First-principles data

Q: What does DFT-r2SCAN give for Ba₂MgPd₃Sn₄ in P4̄m2, no. 115?
A: The Ba-site Vzz is 4.84 ×10²¹ V/m², the barium electric field gradient (EFG) asymmetry parameter is 0.39, the absolute value of the nuclear quadrupole coupling constant of barium is 27.6 MHz, the frequency of the uppermost Ba NQR line is 14.2 MHz, the Mg-site Vzz is -0.28 ×10²¹ V/m² and the magnesium electric field gradient (EFG) asymmetry parameter is 0.00.

Q: What does PET-MAD-S 1.6 (machine-learned potential) give for GeSeSnTe in Pmmm, no. 47?
A: The incompressibility is 47 GPa.

Q: What does optB88-vdW give for As₂CaLi₄ in R3̄m, no. 166?
A: The calculated lowest direct band-gap energy E_dir is 1.857 eV.

Task: estimate the DFT-r2SCAN result for CaIn₄Y in Pmmm, no. 47.
Answer: incompressibility 53 GPa

Q: What does r2SCAN + SOC give for electrons in C10H6CaN4O4 in I41/amd?
A: The Seebeck coefficient at 600 K and a carrier concentration of 1e+18 cm⁻³ is -755 μV/K, the Seebeck coefficient at 600 K and a carrier concentration of 1e+19 cm⁻³ is -557 μV/K, the Seebeck coefficient at 600 K and a carrier concentration of 1e+20 cm⁻³ is -358 μV/K and the Seebeck coefficient at 600 K and a carrier concentration of 1e+21 cm⁻³ is -158 μV/K.

Task: estimate the DFT-r2SCAN result for BKO₄Si in P31c, no. 159.
Answer: me* in the ab plane 0.53 m₀ and me*[001] 0.55 m₀

Task: estimate the r2SCAN+rVV10 result for AsBa₂BiIn in P2₁/m, no. 11.
Answer: density of states at the Fermi level with spin-orbit coupling 0.55 per eV per atom

Q: What does DFT-r2SCAN give for calcium-intercalated graphite (C₆Ca)?
A: The ε1 at 633 nm is -7.8 and the optical dielectric constant (imaginary part, 633 nm) is 2.4.

Q: What does DFT-r2SCAN give for FrPt(SO4)2 in P-1?
A: The valence-band separation Ev1 − Ev2 within the VBM spin channel is 0.12 eV.

Q: What does r2SCAN0 give for Lu3Al5O12 in Ia-3d (remark: without LO-TO splitting)?
A: The top zone-centre optical mode is 909 cm-1.
Measurements on Lu3Al5O12 (Ia-3d) find a highest zone-centre phonon of 864 cm⁻¹ (polycrystal, doped, 295 K, Raman scattering).

Q: What does r2SCAN+rVV10 give for Bi₆La₃Mg₂ in C2/m, no. 12?
A: The avg. Bader charge (La) is 1.50 e, the avg. Bader charge (Mg) is 1.47 e and the avg. Bader charge (Bi) is -1.24 e.

Q: What does DFT-r2SCAN give for GaGdGe₂O₇ in P2₁/c, no. 14 (temp. 300 K)?
A: The lattice thermal conductivity along the a axis is 3.9 W/m·K, the κ_lat (b axis) is 5.3 W/m·K and the κ_lat (c axis) is 3.9 W/m·K.

Q: What does r2SCAN+rVV10 give for LiAt·H₂O in Pmma, no. 51?
A: The E_hull is 0.0 meV/atom, the ρ_calc is 4.79 g/cc and the formation energy per atom including spin-orbit coupling is -1.103 eV/atom.

Q: What does DFT-HSE06 give for CoZnZr in Cmcm, no. 63 (remark: without LO-TO splitting)?
A: The top zone-centre optical mode is 254 cm-1.

Q: What does MACE-MPA-0 (machine-learned potential) give for CoNb₅ in Cmmm, no. 65?
A: The atomic volume is 16.9 A^3/atom.

Task: estimate the r2SCAN+U result for BaCrV2O8 in P-3m1 (remark: has imaginary modes; without LO-TO splitting).
Answer: top zone-centre optical mode 965 cm-1

Task: estimate the DFT-HSE06 result for Eu₂H₆Ru in Fm3̄m, no. 225.
Answer: calculated minimum direct band gap 1.88 eV

Task: estimate the r2SCAN+rVV10 result for AgGaP2Se6 in Pbca.
Answer: atomic volume 25.7 A^3/atom
In experiments on it, the volume is 25.56 Å³/atom (diffraction).

Q: What does HSE06 + SOC give for BiSb3Te6 in R-3m?
A: The undoped electrical conductivity over relaxation time along the a axis at 300 K is 0.21 ×10¹⁸ per Ω m s, the undoped electrical conductivity over relaxation time along the a axis at 600 K is 2.4 ×10¹⁸ per Ω m s, the undoped electrical conductivity over relaxation time along the a axis at 900 K is 6.4 ×10¹⁸ per Ω m s, the undoped electrical conductivity over relaxation time along the c axis at 300 K is 0.046 ×10¹⁸ per Ω m s, the undoped electrical conductivity over relaxation time along the c axis at 600 K is 0.59 ×10¹⁸ per Ω m s and the undoped electrical conductivity over relaxation time along the c axis at 900 K is 1.7 ×10¹⁸ per Ω m s.

Task: estimate the r2SCAN+D3(BJ) result for SSe₅SnTi₂ in Cm, no. 8.
Answer: ρ_calc 5.110 g/cc, mean NN distance 2.524 Å, cell length a 6.345 Å, lattice parameter b 10.87 Å, unit-cell edge length c 6.042 Å and ∠(a, c) of the conventional cell 90.06 degrees

Task: estimate the DFT-r2SCAN result for Ru₂Ti₃V in P4/mmm, no. 123.
Answer: (ρλ)_max (worst transport axis) 24.2 ×10⁻¹⁶ Ω m²

Task: estimate the r2SCAN+U result for the (100) surface of As₂BaO₈V in P2₁/c, no. 14 (top layer O, then O, O and BaAs).
Answer: μ_loc (topmost V atoms) 0.70 Bohr magnetons

Task: estimate the HSE06 + SOC result for CdInPSe in R3m, no. 160.
Answer: S (undoped, 900 K) -508 μV/K

Q: What does DFT (LDA) give for a neutral Ga vacancy in InGaS2 in P63mc (32-atom cell) (remark: doubtful)?
A: The calculated largest spacing between adjacent energy levels near the Fermi level is 0.334 eV.